At the DFT (r2SCAN) level, orthorhombic Ca2In5Sn (Pbam) shows a stiffness coefficient c11 of 75.8 GPa, a stiffness coefficient c12 of 22.5 GPa, a stiffness coefficient c13 of 33.0 GPa, a stiffness coefficient c22 of 71.7 GPa, a stiffness coefficient c23 of 33.6 GPa and a stiffness coefficient c33 of 66.0 GPa. In the lab, unstrained BaZrO3 (cubic perovskite, Pm-3m) shows a smallest direct gap of 4.86 eV (UV-visible transmittance). According to B3PW91, cubic BaZrO3 (Pm-3m) (-2% uniaxial strain along [001]) has a calculated minimum direct energy gap of 5.130 eV. At the PBEsol+D3(BJ) level, monoclinic Au2AsPO8 (C2) (+1.2% uniaxial strain along [010]) shows a calculated minimum direct energy gap of 1.793 eV. At the r²SCAN+rVV10 level, monoclinic La4SnAs2Se (P2/m) shows a bulk modulus K of 65 GPa. According to HSE06 + spin-orbit coupling, free carriers (electrons) in triclinic Sr4PdTi3O12 (P-1) has a maximum power factor divided by relaxation time at 300 K of 7.2 ×10¹⁰ W/(m K² s), a maximum power factor divided by relaxation time at 600 K of 19 ×10¹⁰ W/(m K² s) and a maximum power factor divided by relaxation time at 900 K of 34 ×10¹⁰ W/(m K² s). At the DFT (r2SCAN) level, orthorhombic Sc5ZrRu6 (Immm) shows a density of states at the Fermi energy of 0.59 per eV per atom. At the r²SCAN+rVV10 level, tetragonal La5PdTe4 (I4/mmm) shows a reflectance dip wavelength of 510 nm and a R at the reflectance dip of 21 %. According to DFT (r2SCAN), a Sn vacancy adjacent to a Sb substitutional on Sn in rutile stannic oxide (remark: Sb_Sn–v_Sn can rearrange into a lower defect; v_Sn(-4) may not be converged; v_Sn can rearrange into a lower defect) has a binding energy of the complex ((Sb_Sn–V_Sn)[3-] from Sb_Sn[+] + V_Sn[4-], positive = bound) of 1.97 eV.